When ZrSnGe in #63 is calculated with DFT (r2SCAN), the principal EFG component Vzz at the Zr site is 1.03 ×10²¹ V/m², the asymmetry parameter η of the Zr EFG tensor is 0.73, the modulus of the zirconium nuclear quadrupole coupling e²Qq/h is 4.37 MHz, the frequency of the uppermost Zr NQR line is 1.21 MHz, the principal EFG component Vzz at the Sn site is -13.2 ×10²¹ V/m² and the asymmetry parameter η of the Sn EFG tensor is 0.06.

When Ni on Hf's site in Sr7Hf(BO3)6 in R-3 is calculated with r²SCAN with HSE06 band edges (remark: further charges may be stable), the zero-phonon line energy E_ZPL for capture of an electron by the defect with charge -1 is 3.93 eV, the reorganization energy for electron capture by the q = -1 defect is 1.21 eV, the mean energy of the phonons coupled to electron capture by a center of charge -1 is 80 meV, the lower bound on the electron–phonon coupling strength (Huang–Rhys S) for electron capture at defect charge -1 is 15.2 and the peak emission energy Eem for electron capture at charge -1 (if radiative) is 2.72 eV.

We ran r²SCAN+SOC on BaAs2 in #7 (remark: The undoped crystal's own electrons and holes change the coefficient by 10 μV/K or more up to 10¹⁹ per cm³ at 600 K and up to 10²⁰ at 900 K, and the second set's often at heavier doping and lower temperature too. Those values, of which some even have their sign reversed, hang on the gap, and on giving electrons and holes the same relaxation time. r2SCAN usually makes a gap too narrow. HSE06 gives these bands a gap of 0.82 eV) and found that its undoped thermopower at 300 K with ∇T along the direction of best electrical conduction is -324 uV/K, its undoped thermopower at 600 K with ∇T along the direction of best electrical conduction is -184 uV/K, its undoped thermopower at 900 K with ∇T along the direction of best electrical conduction is -142 uV/K, its thermopower S at 300 K (undoped, direction of second-highest electrical conductivity) is -388 uV/K, its thermopower S at 600 K (undoped, direction of second-highest electrical conductivity) is -198 uV/K and its thermopower S at 900 K (undoped, direction of second-highest electrical conductivity) is -132 uV/K.

When a TmAu(110)/ScBO3(10-11) junction is calculated with r²SCAN+rVV10, the shortest interatomic distance across the interface is 2.23 angstrom and the interfacial dipole energy is 1.02 eV.

We ran hybrid DFT (HSE06) on Bi3ReO8 in Ia-3 and found that its calculated lowest direct bandgap is 2.17 eV, its calculated band gap with SOC is 2.00 eV, its D_calc is 9.17 g/cm^3 and its signed distance to the hull of all other phases (positive above) is 130 meV per atom.

When Ba3LaSb2O9 in #164 is calculated with DFT (r2SCAN), the stiffness coefficient c11 is 212 GPa, the stiffness coefficient c12 is 85.5 GPa, the stiffness coefficient c13 is 85.8 GPa, the stiffness coefficient c33 is 161 GPa, the stiffness coefficient c44 is 75.3 GPa and the stiffness coefficient c14 is -16.6 GPa.

When MgNiO3 in #148 (600 K) is calculated with r²SCAN+U, the lattice thermal conductivity (kL) is 11 W m⁻¹ K⁻¹, the lattice thermal conductivity κl in the absence of isotopic disorder is 11 W m⁻¹ K⁻¹, the phonon thermal conductivity κph in grains of size 100 nm is 7.9 W m⁻¹ K⁻¹, the lattice component of thermal diffusivity is 2.8 mm²/s, the constant-volume volumetric heat capacity ρc_v is 4.03 MJ/(m³ K) and the anharmonic linewidth/frequency (heat-capacity-weighted, %) is 1.7.

We ran DFT (r2SCAN) on Cs2VSe3 in C2/m and found that its maximum local magnetic moment is 0.52 μ_B, its volume magnetization μ0M is 0.00 T and its E(lowest non-FM order) − E(FM) is -87 meV per magnetic atom.

We ran DFT (r2SCAN) on FePt5Cu2 in #139 and found that its maximum ρλ over the transport axes is 17.6 ×10⁻¹⁶ Ω m² and its spin polarization of the current is 40 %.

We ran r²SCAN+rVV10 on TaOBr3 in C2/m and found that its frequency of the highest phonon mode is 910 cm⁻¹, its highest zone-centre LO frequency is 776 cm⁻¹, its phonon band centre is 187 cm⁻¹, its Debye characteristic temperature from the first moment of the phonon spectrum is 359 K, its widest phononic band gap is 112 cm⁻¹ and its zero-point energy is 34.8 meV per atom.

We ran r²SCAN+U on SnVO4 in #109 (300 K) and found that its median mean free path (MFP) of heat-conducting phonons is 14 nm, its κ-weighted median phonon speed is 3.8 km s⁻¹ and its median lifetime of heat-carrying phonons is 3.1 ps.

We ran DFT (r2SCAN) on ordered YSe0.2S0.8 in #12 and found that its formation energy is -2.21 eV per atom.

When Fe4Pt2Pd3(1 0 0) surface in #12 (8.0 Å thick) is calculated with DFT (r2SCAN), the workfunction is 4.40 eV.

When Ba3Si2B6O16 in #2 is calculated with DFT (r2SCAN), the distance to the convex hull is 0.0 meV per atom, the E_coh per atom is 6.60 eV per atom and the D_calc is 4.22 g/cm^3.

We ran DFT (r2SCAN) on CoNi3Si4(0 0 1) surface in #11 (Si-terminated, with Ni, Ni, Si, Si and Co beneath) and found that its workfunction is 4.59 eV.

We ran r²SCAN with HSE06 band edges on Ca on Sn's site in CaSn(BO3)2 in R-3 (in the growth that favours it most) (remark: further charges may be stable) and found that its formation energy E_f of the defect with charge -1 for a Fermi level at the top of the valence band is 5.17 eV and its formation energy E_f of the defect with charge -2 for a Fermi level at the top of the valence band is 7.69 eV.

When Rb3Li2NpCl9 in P-3m1 is calculated with r²SCAN+U, the distance to the convex hull is 19 meV per atom and the D_calc is 3.24 g/cm^3.

We ran r²SCAN+rVV10 on CsCeTe4 in P4/nbm (at 300 K) and found that its single-grain lattice thermal conductivity κl (a axis, 100 nm grain) is 0.87 W m⁻¹ K⁻¹, its grain-interior phonon thermal conductivity parallel to b at 100 nm grain size is 0.87 W m⁻¹ K⁻¹ and its grain-interior phonon thermal conductivity parallel to c at 100 nm grain size is 0.44 W m⁻¹ K⁻¹.

When Mn3FeGe4 in R3 (double counting: fixed, bands: pbesol, kelvin: 300) is calculated with PBEsol+DMFT at 300 K with a fixed double counting, paramagnetic, the gap in the paramagnetic DMFT spectral function is 0.0 eV, the correlation-induced mass enhancement calculated with DMFT is 5.49, the DMFT electronic specific heat coefficient per formula unit is 165.6 mJ/(mol K²), the largest screened local moment along one axis from paramagnetic DMFT is 1.77 μ_B and the largest single-axis instantaneous local moment from dynamical mean-field theory is 2.61 μ_B.

When Tm replacing Sr (Tm_Sr) in SrZrF6 in #67 is calculated with r²SCAN with HSE06 band edges (remark: further charges may be stable), the photoluminescence linewidth at 300 K for recombination of a valence-band hole with the defect in charge state 0 is 0.82 eV.

When CsCl-type LaAg in #221 is calculated with DFT (r2SCAN), the effective isotropic shear modulus μ is 18.0 GPa, the tensile modulus (isotropic) is 48.6 GPa, the Poisson's ratio (polycrystalline average) is 0.354, the stiffness matrix element C11 is 72.8 GPa, the stiffness matrix element C12 is 46.7 GPa and the stiffness matrix element C13 is 46.7 GPa. As measured, LaAg (Pm-3m) has a C11 of 60.3 GPa (270 K, elastic constant measurement) and a C12 of 43.2 GPa (270 K, elastic constant measurement).

When BaIn5 in #65 is calculated with DFT (r2SCAN), the formation energy is -0.28 eV per atom.

When Ca2CoPt3Si4 in #115 is calculated with DFT (r2SCAN), the magnitude of the Co spin magnetic moment with spin-orbit coupling is 1.15 μ_B.

When PbGeSeO6 in P312 is calculated with DFT (PBEsol) (remark: without LO-TO splitting), the highest phonon wavenumber at q = 0 (without LO–TO splitting) is 690 cm⁻¹.

We ran DFT (r2SCAN) on CsLiTe in #187 and found that its formation energy is -1.22 eV per atom.

When H0.37B0.36Si0.27 glass (2.069 g/cc) is calculated with r²SCAN with HSE06's shift (remark: a learned potential made the glass; this method failed a lab check: refractive index), the index of refraction at 633 nm is 3.333.

When NiFeV4O12 in #5 is calculated with r²SCAN+U, the principal EFG component Vzz at the Ni site is 2.12 ×10²¹ V/m², the asymmetry parameter η of the Ni EFG tensor is 0.08, the modulus of the nickel nuclear quadrupole coupling e²Qq/h is 8.29 MHz, the frequency of the uppermost Ni NQR line is 4.15 MHz, the principal EFG component Vzz at the Fe site is 18.8 ×10²¹ V/m² and the asymmetry parameter η of the Fe EFG tensor is 0.34.

When the 193Ir Mössbauer spectrum of La4IrTe2S in P2/m is calculated with r²SCAN+rVV10, the Ir Mössbauer shift δ (w.r.t. Ir metal) is 3.56 mm/s.

When Ti2GeO6 in #72 is calculated with DFT (r2SCAN), the energy separation between the two highest valence bands is 0.00 eV.

When a ZnTe(110)/Pb3O4(100) junction is calculated with r²SCAN+rVV10, the work of separation W_sep is 0.291 J m-2, the shortest interatomic distance across the interface is 2.02 angstrom and the interfacial dipole energy is 0.428 eV.

We ran DFT (r2SCAN) on Ta3VB8 in #191 and found that its principal EFG component Vzz at the V site is 1.20 ×10²¹ V/m², its asymmetry parameter η of the V EFG tensor is 0.15, its modulus of the vanadium nuclear quadrupole coupling e²Qq/h is 1.51 MHz and its frequency of the uppermost V NQR line is 0.322 MHz.

We ran the study of a defect (r²SCAN, along one configuration coordinate) on Tl on Sr's site in Sr2HfO4 in P42/ncm and found that its defect emission linewidth (FWHM) at T = 300 K is 0.67 eV and its total Huang-Rhys (HR) factor of the defect centre is 24.5.